Experimental results

AgI (β (wurtzite), P63mc, Z = 2, 413 K, neutron diffraction) by measurement -> cell volume 138 Å³
LaF3 (tysonite, P-3c1, 24 atoms per cell) by measurement -> cell volume 329 Å³
SiC (21R, R3m, hexagonal axes, Z = 21) by measurement -> cell volume 434 Å³
Zn8Ag5 (I-43m, 52 atoms per cell, diffraction) by measurement -> cell volume 812 Å³